DFT results

potassium triiodomercurate (KHgI3) (Pna21) / r²SCAN+rVV10 / ω_max: 154 cm-1 / frequency of the uppermost LO branch as q → 0: 154 cm-1 / phonon band centre: 71 cm-1 / T_D derived from the average phonon frequency: 137 K / widest gap in the phonon density of states: 17 cm-1 / ZPVE: 13.2 meV per atom
Cu2CdSiTeSe3 (Cm) / r²SCAN / ω_max: 405 cm-1 / frequency of the uppermost LO branch as q → 0: 405 cm-1 / phonon band centre: 156 cm-1 / T_D derived from the average phonon frequency: 299 K / widest gap in the phonon density of states: 154 cm-1 / ZPVE: 29.0 meV per atom
Mg3MnTe4 (P-4m2) / r²SCAN+rVV10 / ω_max: 293 cm-1 / phonon band centre: 152 cm-1 / T_D derived from the average phonon frequency: 292 K / widest gap in the phonon density of states: 53 cm-1 / ZPVE: 28.3 meV per atom / specific isochoric heat capacity c_v at T = 298 K: 0.295 kJ/(kg K)
tungsten diselenide (WSe2) (P63mc) / r²SCAN+rVV10 / ω_max: 311 cm-1 / phonon band centre: 190 cm-1 / T_D derived from the average phonon frequency: 364 K / widest gap in the phonon density of states: 30 cm-1 / ZPVE: 35.3 meV per atom / specific isochoric heat capacity c_v at T = 298 K: 0.203 kJ/(kg K) [experimental value: WSe2 (P63/mmc): Debye temperature 235 K (polycrystal, calorimetric, relaxation calorimetry)]
aluminium selenide (Al2Se3) (Cc) / r²SCAN+rVV10 / ω_max: 442 cm-1 / frequency of the uppermost LO branch as q → 0: 441 cm-1 / phonon band centre: 213 cm-1 / T_D derived from the average phonon frequency: 408 K / widest gap in the phonon density of states: 88 cm-1 / ZPVE: 39.6 meV per atom
ScSnMoO6 (P42nm) / r²SCAN+U / ω_max: 794 cm-1 / phonon band centre: 379 cm-1 / T_D derived from the average phonon frequency: 727 K / widest gap in the phonon density of states: 12 cm-1 / ZPVE: 70.5 meV per atom / specific isochoric heat capacity c_v at T = 298 K: 0.471 kJ/(kg K)
Hf2Se3S (P-3m1) / r²SCAN+rVV10 / ω_max: 297 cm-1 / frequency of the uppermost LO branch as q → 0: 297 cm-1 / phonon band centre: 158 cm-1 / T_D derived from the average phonon frequency: 304 K / widest gap in the phonon density of states: 0 cm-1 / ZPVE: 29.4 meV per atom
CrMo2Se4S2 (Pc) / r²SCAN+rVV10 / ω_max: 410 cm-1 / phonon band centre: 222 cm-1 / T_D derived from the average phonon frequency: 427 K / widest gap in the phonon density of states: 0 cm-1 / ZPVE: 41.4 meV per atom / specific isochoric heat capacity c_v at T = 298 K: 0.324 kJ/(kg K)
Zr3Cu4Si4 (Immm) / r²SCAN / ω_max: 402 cm-1 / phonon band centre: 219 cm-1 / T_D derived from the average phonon frequency: 421 K / widest gap in the phonon density of states: 29 cm-1 / ZPVE: 40.8 meV per atom / specific isochoric heat capacity c_v at T = 298 K: 0.385 kJ/(kg K)
Ir3Ge7 (Im-3m) / r²SCAN (remark: may be too low, without LO-TO splitting) / ω_max: 283 cm-1
paolovite (Pd2Sn) / r²SCAN / ω_max: 201 cm-1 / phonon band centre: 121 cm-1 / T_D derived from the average phonon frequency: 231 K / widest gap in the phonon density of states: 0 cm-1 / ZPVE: 22.4 meV per atom / specific isochoric heat capacity c_v at T = 298 K: 0.219 kJ/(kg K)
Y4MgV3O12 (P-1) / r²SCAN+U / ω_max: 688 cm-1 / frequency of the uppermost LO branch as q → 0: 684 cm-1 / phonon band centre: 357 cm-1 / T_D derived from the average phonon frequency: 684 K / widest gap in the phonon density of states: 0 cm-1 / ZPVE: 66.3 meV per atom
YFeIrO6 (P-31c) / r²SCAN+U (remark: has imaginary modes; may be too low, without LO-TO splitting) / ω_max: 703 cm-1
rubidium hypophosphite (RbH2PO2) (Pnma) / r²SCAN / ω_max: 2351 cm-1 / frequency of the uppermost LO branch as q → 0: 2351 cm-1 / phonon band centre: 680 cm-1 / T_D derived from the average phonon frequency: 1304 K / widest gap in the phonon density of states: 1053 cm-1 / ZPVE: 126.5 meV per atom
Na4VO4(OH) (Pnma) / r²SCAN / ω_max: 3777 cm-1 / phonon band centre: 429 cm-1 / T_D derived from the average phonon frequency: 824 K / widest gap in the phonon density of states: 2852 cm-1 / ZPVE: 79.8 meV per atom / specific isochoric heat capacity c_v at T = 298 K: 0.946 kJ/(kg K)
arsenic(III) sulfide (As2S3) (C2/m) / r²SCAN+rVV10 / ω_max: 358 cm-1 / frequency of the uppermost LO branch as q → 0: 358 cm-1
InAs2Se6 (C2/c) / r²SCAN+rVV10 (remark: may be too low, without LO-TO splitting) / ω_max: 317 cm-1
V4SiTe4S4 (F-43m) / r²SCAN (remark: may be too low, without LO-TO splitting) / ω_max: 417 cm-1
Cs3TaS4 (Pnma) / r²SCAN+rVV10 / ω_max: 444 cm-1 / frequency of the uppermost LO branch as q → 0: 444 cm-1 / phonon band centre: 148 cm-1 / T_D derived from the average phonon frequency: 283 K / widest gap in the phonon density of states: 225 cm-1 / ZPVE: 27.5 meV per atom